DFT results

[DFT (r2SCAN)] C2 Mo1 (space group P321, #150): calculated bandgap = 0.00 eV
[DFT (PBEsol)] Ca1 Co1 Mo1 O6 Sr1 (space group P4_2/m, #84) (remark: doubtful: two programs disagree under PBEsol): near-E_F spin polarization = -66.49 %
[r²SCAN+U] Cr2 Dy1 Nd1 O8 (space group F222, #22): density-of-states mass of conduction electrons = 5.5 m0, 300 K effective density of conduction-band states N_C = 3.3e+20 per cm³, energy difference from the first conduction band to the next with the same spin = 0.16 eV, exchange splitting between the conduction band minima of the two spin channels = 0.65 eV, hole eff. mass = 7.4 m0, density-of-states mass m_d* for holes = 8.8 m0
[MACE-MPA-0 (machine-learned potential)] K2 O6 Ru1 Zr1 (space group Fm-3m, #225): frequency of the lowest Γ-point optical mode (negative values denote imaginary frequencies) = 136.0 1/cm
[DFT (r2SCAN)] Ba3 Ir1 La1 O6 (space group R-3c, #167): 298 K rms displacement ⟨u_c²⟩^(1/2) of barium atoms = 0.082 Å, u_rms,⊥c(Ba, 298 K) = 0.082 Å, 298 K rms displacement ⟨u_c²⟩^(1/2) of lanthanum atoms = 0.064 Å, u_rms,⊥c(La, 298 K) = 0.076 Å, 298 K rms displacement ⟨u_c²⟩^(1/2) of iridium atoms = 0.057 Å, u_rms,⊥c(Ir, 298 K) = 0.064 Å
[r²SCAN+rVV10] C3H12Ag2Br2N6S3 (space group P2/c): atomic volume = 12.4 Å³/atom [experimental value: volume 12.72 Å³/atom (100 K, diffraction)]
[DFT (PBEsol)] Au2 Hf1 (space group I4/mmm, #139) (remark: without LO-TO splitting): highest optical phonon frequency at Γ = 149 1/cm
[hybrid DFT (HSE06)] Al10 Co3 Ni1 Ti2 (space group Amm2, #38): D(E) averaged from about 0.4 eV below to about 0.4 eV above E_F = 0.285 states/eV per atom
[r²SCAN+U] F6 Ga1 Ti1 (space group P-1, #2): density-of-states mass of conduction electrons = 5.8 m0, 300 K effective density of conduction-band states N_C = 3.5e+20 per cm³, energy difference from the first conduction band to the next with the same spin = 0.05 eV, exchange splitting between the conduction band minima of the two spin channels = 0.62 eV, hole eff. mass = 27 m0, density-of-states mass m_d* for holes = 18 m0
[r²SCAN+rVV10] Bi1 La2 Te6 Tl3 (space group C2/m, #12): mean energy of the filled tellurium 5p states measured from the valence band edge = -2.11 eV
[r²SCAN+rVV10] C14H14FNO2 (space group P-1, #2): m_e* (3° from [001]) = 2.8 m0, conduction-band effective mass at 2° from the a axis = 11 m0, electron effective mass at 4° from the normal to the ac plane = 22 m0
[DFT (PBEsol)] Ge4 Pb1 S2 Sn1 Te4 (space group Cm, #8) (remark: without LO-TO splitting): highest optical phonon frequency at Γ = 205 1/cm